First-principles data

| Crystal | Space group | Case | experiment | Method | Remark | Result |
|---|---|---|---|---|---|---|
| Ti4NbMn | C2/m | - | - | r2SCAN | - | V_zz at the Nb nucleus 4.07 ×10²¹ V/m²; asymmetry parameter of the electric field gradient at Nb 0.77; modulus of the niobium nuclear quadrupole coupling e²Qq/h 31.5 MHz; highest Nb NQR frequency 4.98 MHz; V_zz at the Mn nucleus 2.85 ×10²¹ V/m²; asymmetry parameter of the electric field gradient at Mn 0.01 |
| rhombohedral Bi1 Sb3 Te6 | #160 | - | - | HSE06 with spin–orbit coupling | - | intrinsic σ/τ along the a axis at 300 K 0.25 ×10¹⁸ per Ω m s; intrinsic σ/τ along the a axis at 600 K 2.0 ×10¹⁸ per Ω m s; intrinsic σ/τ along the a axis at 900 K 4.9 ×10¹⁸ per Ω m s |
| monoclinic Ca6 La1 Zn2 | #12 | - | - | r2SCAN | - | logarithmic derivative of the magnetic moment with respect to volume 2.25; inverse volume compressibility 23.0 GPa |
| cubic Ca3 Cl3 P1 | #221 | - | - | PET-OMAD-S (machine-learned potential) | - | formation energy from the elements -2.07 eV/atom |
| monoclinic Bi1 Pd6 Pt2 | #12 | - | - | r2SCAN | - | Bader volume averaged over Pd sites 15.3 Å^3; Bader volume averaged over Pt sites 17.5 Å^3; Bader volume averaged over Bi sites 17.1 Å^3 |
| beta-silver vanadium trioxide | #8 | valence-band holes | - | HSE06 with spin–orbit coupling | The holes are so heavy that they may hop rather than move in bands, which the calculation assumes | largest ratio of power factor to scattering time at 300 K 10 ×10¹⁰ W/(m K² s); largest ratio of power factor to scattering time at 600 K 12 ×10¹⁰ W/(m K² s); largest ratio of power factor to scattering time at 900 K 14 ×10¹⁰ W/(m K² s) |
| Cs3LiSn4 | Cmcm | - | - | r2SCAN | - | V_zz at the Li nucleus -0.147 ×10²¹ V/m²; asymmetry parameter of the electric field gradient at Li 0.03; modulus of the lithium nuclear quadrupole coupling e²Qq/h 0.142 MHz; highest Li NQR frequency 0.071 MHz |
| rhombohedral Ca1 Rh9 Y2 | #166 | - | - | r2SCAN | - | formation energy from the elements -0.50 eV/atom |
| orthorhombic Al1 Fe1 Mg14 O16 | #47 | - | - | r²SCAN+U | - | E_above_hull 86 meV/atom; volumetric mass density 3.79 g/cm³ |
| cubic As1 Ba1 K1 | #216 | - | - | PBEsol | - | Voigt–Reuss–Hill shear modulus 11.44 GPa; Hill Young's modulus E_H 29.63 GPa; elastic modulus C11 45.27 GPa; elastic modulus C12 13.57 GPa; elastic modulus C44 9.17 GPa |
| rhombohedral Ag1 O6 Pt1 Sr3 | #167 | - | - | HSE06 | - | theoretical E_g 0.32 eV |
| C15 ZrCo2 | Fd-3m | - | volume 13.89 Å³/atom (diffraction) | r²SCAN-L | - | mean atomic volume 13.5 Å³ per atom |
| monoclinic CmO(OH) | #11 | - | - | HSE06 | - | theoretical E_g 4.47 eV |
| rhombohedral Br1 H1 I1 Pu1 | #160 | - | - | r²SCAN+rVV10 shifted to the HSE06 gap | - | index of refraction at 589 nm for light polarized perpendicular to the c-axis 2.20; refractive index n_c at 589 nm 2.11 |
| beta-MnTe2O5 | - | neutral vacancy on the Te sublattice, Te-rich | - | r²SCAN+U | - | unrelaxed formation energy E_f 7.79 eV; total magnetic moment change ΔM 2 μ_B |
| hexagonal Po1 Zr1 | #194 | +0.5% uniaxial strain along [1-100] | unstrained Po1 Zr1 (P63/mmc): volume 24.30 Å³/atom (diffraction) | LDA | - | mean atomic volume 25.1 Å³ per atom |